{"formula": "YbIrIn5", "sg": "P4/mmm", "xc": "r2SCAN meta-GGA", "product of resistivity and electron mean free path along the least favourable axis [×10⁻¹⁶ Ω m²]": 22.0}
{"formula": "NaLi3GeO4", "sg": "I41/a, no. 88", "expt.": "volume 10.90 Å³/atom (293 K, diffraction)", "xc": "r2SCAN meta-GGA", "mean atomic volume [Å3/atom]": 11}
{"formula": "KPuO2", "sg": "P63/mmc, no. 194", "xc": "HSE06 hybrid DFT", "computed electronic band gap [eV]": 1.5}
{"formula": "t-zirconia", "case": "[100] axis strained by +3%, remaining dimensions unchanged", "expt.": "ZrO2 (tetragonal, P42/nmc): refractive index 2.05 (film, visible region, approximate)", "xc": "HSE06+BSE", "n_BSE(589 nm)": 2.342}
{"formula": "Heusler Pd2HfAl", "sg": "Fm-3m, no. 225", "expt.": "Debye temperature 182 K (polycrystal, calorimetric, T³ term of the low-temperature heat capacity)", "xc": "optB86b-vdW", "longitudinal velocity of sound [km/s]": 4.25, "shear sound velocity [km/s]": 1.38, "Θ_D [K]": 184}
{"formula": "Ti4TaN4", "sg": "I4/m, no. 87", "xc": "r2SCAN meta-GGA", "average QTAIM atomic volume of Ti [Å3]": 8.7, "average QTAIM atomic volume of Ta [Å3]": 16.5, "average QTAIM atomic volume of N [Å3]": 11.1}
{"formula": "K3Sc3TiS8", "sg": "R-3m", "xc": "r2SCAN meta-GGA", "number of electrons in occupied 3p states per K atom": 6.0, "K 3p-band center vs. VBM (occupied states) [eV]": -13.38, "number of electrons in occupied 3d states per Sc atom": 1.6, "number of electrons in occupied 3d states per Ti atom": 2.5, "number of electrons in occupied 3p states per S atom": 4.9, "S 3p-band center vs. VBM (occupied states) [eV]": -2.07}
{"formula": "TiNbWRu3", "sg": "P4mm, no. 99", "xc": "PET-MAD-S 1.6 (machine-learned potential)", "bulk modulus B [GPa]": 198}